Calculated properties

- monoclinic B1 S3 Tl3 (#11), antisite Tl on the S sublattice, site 2e, (x, y, z) = (0.33, 0.25, 0.57), μ limit with the lowest defect E$_{form}$: r²SCAN with HSE06 band edges (remark: further charges may be stable) defect formation energy of the +3 charge state for E$_{F}$ at the valence band edge -0.96 eV, defect formation energy of the +2 charge state for E$_{F}$ at the valence band edge 0.21 eV, defect formation energy of the +1 charge state for E$_{F}$ at the valence band edge 1.09 eV, defect formation energy of the 0 charge state for E$_{F}$ at the valence band edge 2.73 eV, defect formation energy of the -1 charge state for E$_{F}$ at the valence band edge 4.15 eV, defect formation energy of the -2 charge state for E$_{F}$ at the valence band edge 6.16 eV
- rhombohedral Al2 C1 S1 (#166): r²SCAN+rVV10 heat of formation -0.73 eV per atom
- GaVO3 (P21/m): hybrid DFT (HSE06) computed band-gap energy 3.41 eV
- LaScGa (Cmcm): DFT (r2SCAN) net magnetic moment μ 0.40 μB per atom
- tetragonal bismuth gallium ruthenium oxide (BiGaRuO$_{6}$) (#102): DFT (r2SCAN) energy above the ground-state hull 42 meV/atom, cohesive energy per atom 4.50 eV per atom, calculated density 7.61 g/cm³, ΔH$_{f}$ (incl. SOC) -1.282 eV per atom
- tetragonal Ca-Pt-Au compound CaPt$_{4}$Au$_{8}$ (#139): DFT (r2SCAN) interband contribution to ε$_{2}$ at 3 eV 11, interband contribution to ε$_{2}$ at 5 eV 5.3
- SrY4Se5 (R-3m): r²SCAN+rVV10 average volume per atom 24.7 Å³/atom
- AuIn5S8 (F-43m), electrons: HSE06 + SOC Seebeck coefficient at 600 K and a carrier concentration of 1e+18 cm⁻³ -306 μV/K, Seebeck coefficient at 600 K and a carrier concentration of 1e+19 cm⁻³ -142 μV/K, Seebeck coefficient at 600 K and a carrier concentration of 1e+20 cm⁻³ -44 μV/K
- MgFeNpO6 (P-31c): r²SCAN+U energy above the ground-state hull 146 meV/atom, calculated density 6.66 g/cm³, ΔH$_{f}$ (incl. SOC) -2.462 eV per atom
- tetragonal Ru-Al compound RuAl$_{2}$ (#139), (001) slab, Al termination above Ru: DFT (r2SCAN) E$_{vac}$ − E$_{F}$ 2.90 eV
- orthorhombic barium plutonium oxide (BaPuO$_{3}$) (#62), (010) slab, O termination above Pu, from the bulk band edges: DFT (r2SCAN) valence band maximum below the vacuum level 3.09 eV
- monoclinic (NH$_{3}$)$_{2}$·H$_{2}$O (#14): r²SCAN+rVV10 electron band mass 0.51 m_0
- SrAl2Te4 (I422): r²SCAN+rVV10 electron band mass 0.31 m_0
- Ca4Mn3O3(BO3)3(CO3) (P63): r²SCAN+U average volume per atom 11.1 Å³/atom [expt.: volume 11.01 Å³/atom (diffraction)]
- NaCl-type NaI(100)/B1 LuN(100) heterojunction: r²SCAN+rVV10 with HSE06 band edges VBO (NaI relative to LuN) -2.28 eV, CBO (NaI relative to LuN) 1.12 eV
- cubic copper oxide (Cu$_{2}$O) (#224), applied [110]–[001] shear of +2.25%: hybrid DFT (HSE06) electron band mass 0.84 m_0 [expt.: unstrained Cu2O (cuprite, Pn-3m): electron mass 1 m_e (single crystal, 1.2 K, magneto-absorption up to 32 T with exciton level fit)]
- hexagonal Mg-Cu-Ag-In compound Mg$_{3}$Cu$_{2}$AgIn$_{3}$ (#189): DFT (r2SCAN) electric field gradient (EFG) V$_{zz}$ at magnesium nuclei -0.59 ×10²¹ V/m², quadrupole asymmetry parameter for magnesium 0.72, Mg quadrupolar coupling constant C$_{Q}$ (absolute value) 2.84 MHz, highest-frequency Mg NQR line 0.787 MHz, electric field gradient (EFG) V$_{zz}$ at copper nuclei 0.21 ×10²¹ V/m², quadrupole asymmetry parameter for copper 0.00
- CrMoO5 (C2/c): a learned potential, on a structure that the potential relaxed and DFT didn't MLIP-relaxed volume (no DFT relaxation) 13.39 Å³/atom, MLIP formation energy (MLIP-relaxed structure, no DFT relaxation) -1.877 eV per atom, ΔE$_{MLIP}$ vs. competing phases (MLIP-relaxed, not DFT-relaxed) 97 meV/atom
- modderite (CoAs): DFT (r2SCAN) B$_{0}$ 162 GPa [expt.: bulk modulus 123 GPa (MnP-type orthorhombic, high-pressure diffraction)]
- langasite-type Sr$_{3}$Ga$_{3}$TaSi$_{2}$O$_{14}$: DFT (r2SCAN) Ga quadrupolar coupling constant C$_{Q}$ (absolute value) 25.3 MHz, highest-frequency Ga NQR line 12.6 MHz, electric field gradient (EFG) V$_{zz}$ at tantalum nuclei -11.2 ×10²¹ V/m², quadrupole asymmetry parameter for tantalum 0.00, Ta quadrupolar coupling constant C$_{Q}$ (absolute value) 858 MHz, highest-frequency Ta NQR line 184 MHz
- rhombohedral thallium terbium sulfide (TlTbS$_{2}$) (#166), mobile electrons: hybrid DFT (HSE06) Seebeck coefficient at 300 K and a carrier concentration of 1e+18 cm⁻³ -604 μV/K, Seebeck coefficient at 300 K and a carrier concentration of 1e+19 cm⁻³ -406 μV/K, Seebeck coefficient at 300 K and a carrier concentration of 1e+20 cm⁻³ -209 μV/K, Seebeck coefficient at 300 K and a carrier concentration of 1e+21 cm⁻³ -77 μV/K
- Ca4Bi2O (I4/mmm), +1.5% uniaxial strain along [100]: WC average volume per atom 26.1 Å³/atom
- monoclinic copper bismuth oxide (CuBi$_{3}$O$_{6}$) (#10), (110) slab, t$_{film}$ = 9.5 Å: vdW-DF3-opt2 CBM depth below vacuum 5.14 eV
- As$_{2}$Te$_{1.5}$Se$_{1.5}$ (#12), randomly substituted solid solution: hybrid DFT (HSE06) computed band-gap energy 0.86 eV [expt.: undoped As2Te1.5Se1.5 (alloy, amorphous): optical gap 0.94 eV (optical absorption edge)]